| Crystal | Symmetry | Case | Method | Remark | Result | observed |
|---|---|---|---|---|---|---|
| ordered Ba0.5Sr0.5In | Pmm2, #25 | - | DFT-r2SCAN | - | bulk modulus 24 GPa | - |
| rhombohedral nickel(II) sulfide (11-20) on monoclinic ditellurium pentoxide (001) | - | - | r2SCAN+rVV10 with HSE06 band edges | this method failed a lab check: a barrier's change between two metals on one substrate | electron barrier 0.29 eV; hole barrier 3.05 eV | - |
| CoAl | Pnma, #62 | - | DFT-r2SCAN | - | formation energy -0.25 eV per atom | CoAl (Pm-3m): formation enthalpy -108 kJ/mol (by calorimetry, though another measurement gave -0.694 eV) |
| NbSiAs | P4/nmm, #129 | under biaxial strain of -3% in the (110) plane | DFT-r2SCAN | - | density of states within about 0.2 eV of the Fermi level 0.176 states/eV per atom; Drude plasma energy (mean over directions) 2.439 eV; energy relative to the unstrained cell 39.44 meV/atom; mean in-plane stress, positive in tension -13.87 GPa | - |